Computed values

DFT (PBEsol) predicts that α-WC (pressure: 2.5 GPa) has a ρλ figure of merit for c-axis transport of 27.63 10⁻¹⁶ Ω m².
r2SCAN+D3(BJ) gives a two-dimensional structure of HfPt2S6 (P-31m) (number of layers: 1) an energy of cleavage of 0.32 J/m^2.
DFT (PBE) gives KAuGeH (P3m1) a crystal density of 5.77 g cm⁻³, an energy above the lowest-energy combination of other phases of 14 meV atom⁻¹, an E_coh of 2.70 eV/atom and an electronic DOS g(EF) of 0.28 per eV per atom.
r2SCAN meta-GGA gives Ca3LaSbTe3 (P4/nmm) a crystal density of 4.75 g cm⁻³, an energy above the lowest-energy combination of other phases of 12 meV atom⁻¹, an E_coh of 4.26 eV/atom and an electronic DOS g(EF) of 0.00 per eV per atom.
DFT-LDA gives BeWO4 (F-43m) (remark: doubtful) a hole eff. mass (directional harmonic avg.) of 2.313 m_0.
r2SCAN meta-GGA gives Na2MgC4 (P42/nmc) an energy above the lowest-energy combination of other phases of 158 meV atom⁻¹.
DFT (PBEsol) gives WTaCSi (P3m1) (at the lattice parameters of WMoCSi) an average distance from each atom to its closest neighbor of 2.260 Å and a ⟨d⟩ from the Ta site to its 3 NNs of 2.225 Å.
r2SCAN meta-GGA predicts that VWC (Pmn2_1) has a lowest zone-center optical phonon frequency (negative if imaginary) of 135.4 cm⁻¹.
r2SCAN+rVV10 predicts that zinc blende ZnSe (F-43m) has a net spin moment of 0.00 Bohr magnetons per atom.
DFT (PBE) gives CsRb2Tl3Bi2 (Cmcm) a crystal density of 5.79 g cm⁻³, an energy above the lowest-energy combination of other phases of -22 meV atom⁻¹ and an E_coh of 1.93 eV/atom.
DFT (PBEsol) gives CaLa3H8 (Pm-3m) a maximum-to-minimum directional resistivity ratio of 1.00, an intrinsic (phonon-limited) resistivity along the easy transport direction at 300 K of 25.83 μΩ·cm, a square-wire resistivity ρ (w = 8 nm, T = 300 K) of 48.6 μΩ·cm, an electron mean free time in the Drude model at 300 K of 15.6 fs, a plasma frequency (PBEsol) of 3.48 eV and a phonon contribution to the electrical resistivity at 77 K (Ziman formula) of 4.41 μΩ·cm.
HSE06 hybrid DFT gives rhombohedral CrCl3 a calculated lowest direct bandgap of 3.95 eV. When it is measured, the optical gap is 1.76 eV (single crystal, low-temperature absorbance).
DFT (PBEsol) gives fcc Ti a 300 K electron mean free path of 1.627 nm.
the Bethe-Salpeter equation (on r2SCAN's bands, from G0W0's gap) predicts that LiCN (Pmmn) (gap: G0W0) has a calculated first bright exciton energy (based on the G0W0 gap) of 6.22 eV.
r2SCAN+rVV10 gives Li2HgSc2Te5 (R3m) a calculated Eg of 0.41 eV.
r2SCAN meta-GGA predicts that K4B10O15(OH)4 (C2/c) has an average volume per atom of 11.0 Å³ per atom. As measured, it has a volume of 11.06 Å³/atom (293 K, diffraction).